DFT results

Compound & Space group & Case & Theory & Remark & Result & experimental value \\
\hline
Nb$_7$Fe$_3$B$_8$ & P6/mmm & - & DFT-r2SCAN & - & field gradient Vzz (Fe) -0.69 ×10²¹ V/m²; field gradient's asymmetry (Fe) 0.82 & - \\
Mg$_2$MoO$_4$ & P4$_1$22 & 600 K & r2SCAN+U & - & lattice thermal conductivity within one 100 nm grain (a) 4.9 W/(m K); lattice thermal conductivity within one 100 nm grain (b) 4.9 W/(m K); lattice thermal conductivity within one 100 nm grain (c) 4.7 W/(m K) & - \\
NaLiScCl$_5$ & C2/c & - & r2SCAN+rVV10 & - & energy of formation -2.29 eV/atom & - \\
SrRhF6 & R-3 & - & CHGNet 0.3.0 (machine-learned potential) & - & lowest optical phonon at the zone centre (negative if imaginary) 85.90 cm⁻¹ & - \\
Ca$_4$GeS$_5$ & I4 & negative charge carriers (e⁻) & r2SCAN + SOC & - & highest power factor over relaxation time (300 K) 11 ×10¹⁰ W/(m K² s); highest power factor over relaxation time (600 K) 31 ×10¹⁰ W/(m K² s); highest power factor over relaxation time (900 K) 57 ×10¹⁰ W/(m K² s) & - \\
SrAl2O4 & P63 & La on Sr's site, site 2a at 0 0 0, in the growth that favours it most & r2SCAN with HSE06 band edges & further charges may be stable & formation energy with Fermi level at valence band top (charge +1) -3.90 eV & - \\
K$_2$BiGaI$_6$ & R3 & - & r2SCAN+rVV10 & - & mean Bader charge (K) 0.85 e; mean Bader charge (Bi) 1.17 e; mean Bader charge (Ga) 0.59 e; mean Bader charge (I) -0.58 e & - \\
LaCr$_4$Cu$_3$O$_{12}$ & Im$\bar{3}$ & B$_{\mathrm{O}}$, on 1 of 24 sublattice sites & DFT-PBEsol & - & density of states within about 0.4 eV of the Fermi level 0.376 states/eV per atom; spin polarisation near the Fermi level 76.55 %; net spin moment of the cell 15 μB; largest spin moment on one atom 1.990 μB & - \\
TiZrTa$_2$Ge$_2$ & I4mm & - & PBEsol+DMFT & - & largest lasting moment of a d shell in the paramagnet 0.113 μB; largest instantaneous moment of a d shell 1.620 μB; mass enhancement of the quasiparticles 1.060 & - \\
Na2Sn3Br8 & C2/m & - & DFT-HSE06 & - & calculated least direct gap 3.12 eV; calculated band gap with spin-orbit coupling 3.05 eV; calculated least direct gap with spin-orbit coupling 3.05 eV & - \\
Ba$_6$AgAu$_2$P & R3 & - & DFT-r2SCAN & - & energy above hull 67 meV/atom; cohesive energy 3.16 eV/atom; density 5.04 g/cm³; formation energy with spin-orbit coupling -0.626 eV/atom & - \\
LiAlB$_{14}$ & Imma & holes & HSE06 + SOC & - & highest power factor over relaxation time (300 K) 14 ×10¹⁰ W/(m K² s); highest power factor over relaxation time (600 K) 34 ×10¹⁰ W/(m K² s); highest power factor over relaxation time (900 K) 50 ×10¹⁰ W/(m K² s) & - \\
Mn3ZnC & Pm-3m & -1.2% biaxial strain in the (110) plane & DFT-HSE06 & - & lowest optical phonon at the zone centre (negative if imaginary) 139.9 cm⁻¹ & - \\
beta-mercury(II) sulfide & F$\bar{4}$3m & - & DFT-HSE06 & - & calculated band gap 0.39 eV & HgS (F-43m): optical gap 0.54 eV (film, absorption edge from transmission and reflection) \\
BaBS$_3$ & P1 & - & DFT-r2SCAN & - & refractive indices for light polarised (at θ = 76° from z and φ = 20° from x) 1.915; refractive indices for light polarised (at θ = 23° from z and φ = −105° from x) 2.124; refractive indices for light polarised (at θ = 72° from z and φ = 114° from x) 2.264 & - \\
YIrSi & Pnma & - & DFT-r2SCAN & - & plasma frequency 2.66 eV; rms Fermi velocity 3.85 ×10⁵ m/s; resistivity times mean free path 28.2 ×10⁻¹⁶ Ω m²; lowest plasma frequency 2.13 eV; highest plasma frequency 3.05 eV; resistivity times mean free path along best axis 21.1 ×10⁻¹⁶ Ω m² & - \\
Sr$_6$NiZn & Amm2 & - & DFT-r2SCAN & elastically unstable & elastic constant (C11) 34.9 GPa; elastic constant (C12) 9.6 GPa; elastic constant (C13) 3.9 GPa; elastic constant (C22) 30.6 GPa; elastic constant (C23) 6.7 GPa; elastic constant (C33) 21.2 GPa & - \\
alpha-zirconium monosilicide & Pnma & (1 1 0) face, 9.9 Å thick film & HSE03 & - & work function 3.96 eV & - \\
Sr3Cd2O5 & Immm & on the lattice of Sr3Cu2O5 & DFT-r2SCAN & - & mean distance to the nearest neighbour 2.118 Å; mean distance from the Cd site to its 4 nearest neighbours 2.025 Å & - \\
LaYPt$_2$ & Amm2 & (001)-plane biaxial strain: +1.6%, cell clamped out of plane & MACE-MPA-0 (machine-learned potential) & - & lowest optical phonon at the zone centre (negative if imaginary) 59.51 cm⁻¹ & - \\
Rb3Mg2SnF9 & P-3m1 & - & DFT-r2SCAN & - & field gradient Vzz (Mg) 0.142 ×10²¹ V/m²; field gradient's asymmetry (Mg) 0.00; quadrupole coupling size (Mg) 0.684 MHz; highest NQR line (Mg) 0.205 MHz; field gradient Vzz (Sn) -2.10 ×10²¹ V/m²; field gradient's asymmetry (Sn) 0.00 & - \\
TlYTeSe & P6$_3$mc & H$_{\mathrm{i}}$ & r2SCAN+rVV10, against HSE06's band edges & - & defect's deepest level, from the nearer band edge 0.14 eV; defect's donor level, below the conduction-band bottom 1.33 eV; defect's acceptor level, above the valence-band top 0.14 eV; formation energy of interstitial H⁺ at the valence-band top 1.61 eV & - \\
LiTlSe & P4/nmm & - & DFT-r2SCAN & - & energy of formation -0.91 eV/atom & - \\
defect chalcopyrite HgAl$_2$Se$_4$ & - & - & DFT-r2SCAN & signs depend on the cell's orientation & piezoelectric stress coefficient (e14) 0.26 C/m²; piezoelectric stress coefficient (e15) -0.15 C/m²; piezoelectric stress coefficient (e31) -0.07 C/m²; piezoelectric stress coefficient (e36) 0.17 C/m² & - \\